* AgNb3O8 (silver niobium oxide) in Ibam, No. 72, electrons: HSE06 + SOC highest power factor over relaxation time (300 K) 8.6 ×10¹⁰ W/(m K² s), highest power factor over relaxation time (600 K) 18 ×10¹⁰ W/(m K² s), highest power factor over relaxation time (900 K) 25 ×10¹⁰ W/(m K² s)
* Rb2NiTiS4 (rubidium nickel titanium sulfide) in P-1, No. 2: r2SCAN+rVV10 electron effective mass 29.00 m_e
* La-Hf compound La3Hf in I4/mmm, No. 139: DFT-r2SCAN volume 32 Å³/atom
* MoMnInC (molybdenum manganese indium carbide) in P-3m1, No. 164: DFT-r2SCAN mean Bader charge (Mo) 0.77 e, mean Bader charge (Mn) 0.82 e, mean Bader charge (In) -0.15 e, mean Bader charge (C) -1.44 e
* ZrSnS4 (zirconium tin sulfide) in Pmn21, No. 31: r2SCAN+rVV10 bulk modulus 35 GPa
* Ti-Rh-Pd compound Ti5RhPd4 in P4/mmm, No. 123: DFT-r2SCAN plasma frequency 4.09 eV, rms Fermi velocity 3.30 ×10⁵ m/s, resistivity times mean free path 10.3 ×10⁻¹⁶ Ω m², lowest plasma frequency 3.64 eV, highest plasma frequency 4.29 eV, resistivity times mean free path along best axis 9.23 ×10⁻¹⁶ Ω m²
* La2O2(O2) in C2/m, No. 12: DFT-HSE06 computed band gap 5.3 eV
* Sr4HfZr3O12 (strontium hafnium zirconium oxide) in P-1, No. 2: DFT-r2SCAN shear modulus 91.3 GPa, Young's modulus 231 GPa, Poisson ratio 0.26, density 5.97 g/cm³, hydrostatic bulk modulus 162 GPa, universal anisotropy index 0.03
* Ag-Au-In compound AgAu2In2 in Pmmn, No. 59: DFT-r2SCAN permittivity at 633 nm (ε1) -12, permittivity at 633 nm (ε2) 11
* KRbMg3GeP4 in P2, No. 3: DFT-HSE06 lowest optical phonon at the zone centre (negative if imaginary) 48.71 cm⁻¹
* copper aluminum disulfide in P-4m2, No. 115: DFT-HSE06 (remark: doubtful: it includes the strain energy of another functional's geometry) formation energy -1.0 eV/atom
* CaGe2O5(10-1) [P-1] covered by zirconium trisulfide (001) [P21/m]: r2SCAN+rVV10 with HSE06 band edges valence offset (film less substrate) -0.01 eV, conduction offset (film less substrate) -2.71 eV
* zinc telluride–gallium antimonide heterointerface, pseudomorphic on GaSb(110): HSE06 + SOC (remark: this method failed a lab check: barrier for electrons) electron barrier from the first layer into the second -0.578 eV [observed: the interface of GaSb with ZnTe: conduction band offset 1.25 eV (ZnTe's edge is the higher, (110) face, crystalline ZnTe on GaSb(110), photoemission)]
* ZnLi2SiTe4 in I-42m: DFT-PBEsol formation energy -0.5 eV/atom
* Rb3CePu2O9 (rubidium cerium plutonium oxide) in Cm, No. 8: r2SCAN+U mean Bader basin volume (Rb) 22.9 Å³, mean Bader basin volume (Ce) 16.2 Å³, mean Bader basin volume (Pu) 14.7 Å³, mean Bader basin volume (O) 15.0 Å³
* Zr-Ni-Cu-Al compound ZrNiCuAl in F-43m, No. 216: WC (remark: without LO-TO splitting) highest zone-center phonon 286 cm-1
* sodium nickel oxide in P21/c, No. 14: DFT-r2SCAN volume 10 Å³/atom [observed: NaNiO2 (C2/m): volume 9.98 Å³/atom (diffraction)]
* Sr6CaMg in I4/mmm: DFT-r2SCAN states at the Fermi level per eV per atom of its element (Sr 4d) 0.83, states at the Fermi level per eV per atom of its element (Ca 3d) 0.58
* PbEu2S3 in P-3m1: r2SCAN+rVV10 volume 26 Å³/atom
* Ru2AlAs (ruthenium aluminum arsenide) in P21, No. 4, (010) face: DFT-r2SCAN (remark: may be polar) surface energy 1.9 J/m2
* Hf-Ir compound Hf35Ir in P-6m2, No. 187, non-spin-polarized: DFT-r2SCAN volume 22 Å³/atom
* BaSrZrTiO6 in F-43m, No. 216, +4.5% [001] uniaxial strain, lateral dimensions fixed: GLLB-SC computed smallest direct gap 4.485 eV
* Ag-Ga compound Ag6Ga in R-3, No. 148: DFT-r2SCAN electrons per atom (filled shells, Ag 4d) 9.9, band centre from the Fermi level (filled shells, Ag 4d) -4.84 eV, electrons per atom (filled shells, Ga 4s) 1.4, band centre from the Fermi level (filled shells, Ga 4s) -6.36 eV, electrons per atom (filled shells, Ga 4p) 2.5, band centre from the Fermi level (filled shells, Ga 4p) -3.53 eV
* CuB2S4O16 in P-1, No. 2: DFT-r2SCAN electrons per atom (filled shells, Cu 3d) 9.2, band centre from the valence band top (filled shells, Cu 3d) -1.68 eV, electrons per atom (filled shells, B 2p) 1.1, band centre from the valence band top (filled shells, B 2p) -8.36 eV, electrons per atom (filled shells, S 3p) 1.3, band centre from the valence band top (filled shells, S 3p) -7.10 eV
* zinc telluride in R3m, No. 160: Stillinger-Weber (force field) volume 28 Å³/atom [observed: ZnTe (F-43m): volume 28.22 Å³/atom (diffraction)]
* F-43m BeS(110) on Im-3 IrP3(110): r2SCAN+rVV10 with HSE06 band edges valence offset (film less substrate) -2.74 eV, conduction offset (film less substrate) 0.641 eV
* Sc-Mg-Nb compound Sc2MgNb in Cmmm, No. 65: DFT-r2SCAN quadrupole coupling size (Mg) 7.18 MHz, highest NQR line (Mg) 2.09 MHz, field gradient Vzz (Nb) -6.00 ×10²¹ V/m², field gradient's asymmetry (Nb) 0.42, quadrupole coupling size (Nb) 46.4 MHz, highest NQR line (Nb) 7.63 MHz
* Er4Ir7Ge6 (erbium iridium germanide) in Im-3m, No. 229: DFT-r2SCAN colour CIELAB (L*) 76, colour CIELAB (a*) -3, colour CIELAB (b*) -1, colour CIELAB (C*) 3
* Mn-Ni-Zn compound MnNiZn in Imm2, No. 44: DFT-r2SCAN mean Bader basin volume (Mn) 11.6 Å³, mean Bader basin volume (Ni) 13.4 Å³, mean Bader basin volume (Zn) 12.9 Å³
* Sr2NiH5 (strontium nickel hydride) in I4mm, No. 107: DFT-r2SCAN quadrupole coupling size (Ni) 23.8 MHz, highest NQR line (Ni) 11.9 MHz
* BaZn(CO3)F2 in P63/m, No. 176, hydrogen interstitial (H_i), at the allowed chemical potentials that minimize its formation energy: r2SCAN with HSE06 band edges formation energy with Fermi level in mid gap 1.52 eV
* GeIr2Se5 in P2/m: r2SCAN + SOC (remark: The undoped crystal's own electrons and holes change the coefficient by 10 μV/K or more up to 10¹⁸ per cm³ at 600 K and up to 10¹⁹ at 900 K, and the second set's often at heavier doping and lower temperature too. Those values, of which some even have their sign reversed, hang on the gap, and on giving electrons and holes the same relaxation time. r2SCAN usually makes a gap too narrow. HSE06 gives these bands a gap of 1.30 eV) undoped Seebeck coefficient (best conducting, 600 K) -296 μV/K, undoped Seebeck coefficient (best conducting, 900 K) -223 μV/K, undoped Seebeck coefficient (second, 600 K) -468 μV/K, undoped Seebeck coefficient (second, 900 K) -305 μV/K, undoped Seebeck coefficient (third, 600 K) 604 μV/K, undoped Seebeck coefficient (third, 900 K) 415 μV/K